TiIn2Cu2S4 (P4_2/mcm) by r²SCAN+rVV10 => ρ 4.60 g cm⁻³, decomposition energy (negative if stable) 127 meV atom⁻¹, cohesive energy of the solid 4.14 eV atom⁻¹
IrSbAs (P2_1/c), start: r²SCAN by G0W0@r²SCAN => min. E_g^dir (G0W0, r2SCAN start) 1.39 eV, lowest direct bandgap relative to the fundamental bandgap (one-shot GW from r2SCAN) 0.08 eV
Ga4CaO7 (C2/c) by hybrid DFT (HSE06) => computed band gap 4.5 eV
Janus SnSSe, under 0.5 GPa by GW (G0W0@LDA) => computed band gap 1.1 eV [observed: SnSSe (alloy, P-3m1): band gap = 1.59 eV (nanostructure, diffuse reflectance)]
WHfBa2O7 (Ama2) by r²SCAN+rVV10 => computed smallest valence-to-conduction band separation at the same k-point 3.50 eV
HgCu2Ni (P4/mmm) by MS2 => electronic density of states near the Fermi level (within about 0.2 eV) 0.296 states/eV per atom, mean magnitude of the group velocity on the Fermi surface 5.949 10⁵ m/s
LuOF (R-3m) by PET-OMAD-S (machine-learned potential) (remark: without LO-TO splitting) => top zone-centre optical mode 437 cm-1
Mg4LiSb3 (R-3m) by r²SCAN+rVV10 => highest hole effective mass in any crystal direction 1.36 m₀, energy separation between the highest and second-highest valence bands at the VBM k-point 0.31 eV, smallest vertical gap to the next band up among states near the conduction band edge 0.00 eV, minimum energy spacing between the highest and second-highest valence bands near the band edge 0.22 eV, N_v*K* (electrons) 7.4